First-principles data

I8Mg3Rb2 (space group C2/m) was studied in r2SCAN+rVV10, where its avg. Bader charge (Rb) equals 0.84 e, its avg. Bader charge (Mg) equals 1.68 e and its avg. Bader charge (I) equals -0.84 e.
Al5CuFeLa (space group Imm2) was studied in r²SCAN, where its average volume per atom equals 18 Å^3/atom.
Within r2SCAN + spin-orbit coupling, CdHgOSe (space group Pca21) (remark: The undoped crystal's own electrons and holes change the coefficient by 10 μV/K or more up to 10²⁰ per cm³ at 300 K, up to 10²¹ at 600 K and up to 10²¹ at 900 K, and the second set's often at heavier doping and lower temperature too. Those values, of which some even have their sign reversed, hang on the overlap, and on giving electrons and holes the same relaxation time. r2SCAN can close a real gap. HSE06 gives these bands a gap of 0.16 eV) is found to have an intrinsic conductivity per unit relaxation time (σ/τ) at room temperature of 2.3 ×10¹⁸ per Ω m s, an intrinsic conductivity per unit relaxation time (σ/τ) at T = 600 K of 4.2 ×10¹⁸ per Ω m s and an intrinsic conductivity per unit relaxation time (σ/τ) at T = 900 K of 6.6 ×10¹⁸ per Ω m s.
FeCo (space group Fd-3m) was studied in r²SCAN, where its shear modulus G equals 110 GPa and its Young's modulus equals 279 GPa.
Within r²SCAN, NbZn16 (space group Cmcm) (remark: metallic, and in good metals electrons carry most of the heat) is found to have a B/G ratio of 2.62, a speed of longitudinal sound waves of 4.48 km/s, a shear-wave speed cs of 2.25 km/s, an average sound velocity of 2.53 km/s, a ΘD of 308 K and a minimum lattice thermal conductivity κ_min of 0.84 W/mK.
orthorhombic RuSb2(110) deposited on cubic Si(110) was studied in r2SCAN+rVV10 with HSE06 band edges, where its band offset VBM(RuSb2) − VBM(Si) equals -0.157 eV and its band offset CBM(RuSb2) − CBM(Si) equals -0.751 eV.
Within r2SCAN+rVV10, PtIn (space group Pm-3m) is found to have a bulk modulus B0 of 169 GPa.
Within HSE, Cr2Ir (space group Fd-3m) (biaxial ε∥ = +1%, (001) plane) is found to have a D(E) averaged from about 0.2 eV below to about 0.2 eV above EF of 0.478 states/eV per atom, an energy relative to the unstrained structure of 3.670 meV per atom and a mean in-plane stress (negative in compression) of 4.923 GPa.
Within r2SCAN+rVV10, AsCNb2 MAX phase is found to have a bulk modulus B0 of 221 GPa. Experimentally, AsCNb2 (P63/mmc) has a bulk modulus of 224 GPa (295 K, synchrotron X-ray diffraction in a diamond anvil cell to 41 GPa).
Within r²SCAN, B2CaLaNi2Pt6 (space group Cmmm) is found to have a number of 5d electrons per platinum atom in filled states of 8.9, a platinum 5d band centre (filled states only, Fermi level at zero) of -4.01 eV, a number of 2p electrons per boron atom in filled states of 2.5 and a boron 2p band centre (filled states only, Fermi level at zero) of -5.21 eV.
Co5FeS8 (space group F-43m) was studied in r²SCAN, where its mean on-site force constant Φii of Co equals 222 N/m, its mean on-site force constant Φii of Fe equals 151 N/m and its mean on-site force constant Φii of S equals 179 N/m.
Electrons in SrTa2N4 (space group Cmcm) was studied in HSE06 + spin-orbit coupling, where its thermopower at room temperature for a doping level of 1e+18 cm⁻³ equals -402 uV/K, its thermopower at room temperature for a doping level of 1e+19 cm⁻³ equals -212 uV/K and its thermopower at room temperature for a doping level of 1e+20 cm⁻³ equals -68 uV/K.
Hg3AsClI2 (space group Pm) was studied in GGA-PBEsol, where its lowest ω_opt(Γ) (< 0 if imaginary) equals 17.19 1/cm.
skutterudite EuOs4Sb12 was studied in r2SCAN+rVV10, where its mean Eu Bader volume equals 21.1 Å^3, its mean Os Bader volume equals 21.7 Å^3 and its mean Sb Bader volume equals 24.9 Å^3.
The (010) surface plane of Ca2GeRhSn (space group C2/m) (film 6.6 angstroms in thickness) was studied in r²SCAN, where its γ_surf equals 1.1 J m⁻².
Within r2SCAN+rVV10, a cubic MgAl2O4(100)/tetragonal InGaP2(001) [zincblende (100)] junction, lattice match 3 is found to have a smallest cross-interface atomic separation of 1.90 angstrom.